## GeAsTe₂ in P4/mmm, pH: 7
a Pourbaix diagram (r2SCAN+rVV10, with tabulated energies of ions and oxides) results
Pourbaix decomposition energy at pH 7 and 1.23 V: 4.45 eV atom⁻¹
proportion of atoms other than O and H forming aqueous or gaseous species at 1.23 V and pH 7: 100 %
volume of oxygen-bearing solid decomposition products relative to the original volume at 1.23 V and pH 7: 0.0

## TiNb₂ in C2/m, pH: 7
a Pourbaix diagram (r2SCAN, with tabulated energies of ions and oxides) results
Pourbaix decomposition energy at pH 7 and 1.23 V: 9.23 eV atom⁻¹
proportion of atoms other than O and H forming aqueous or gaseous species at 1.23 V and pH 7: 0.00 %
volume of oxygen-bearing solid decomposition products relative to the original volume at 1.23 V and pH 7: 2.2

## SmAlO3 in Pnma, pH: 7
a Pourbaix diagram (r2SCAN, with tabulated energies of ions and oxides) results
Pourbaix decomposition energy at pH 7 and 1.23 V: 0.06 eV atom⁻¹
proportion of atoms other than O and H forming aqueous or gaseous species at 1.23 V and pH 7: 50 %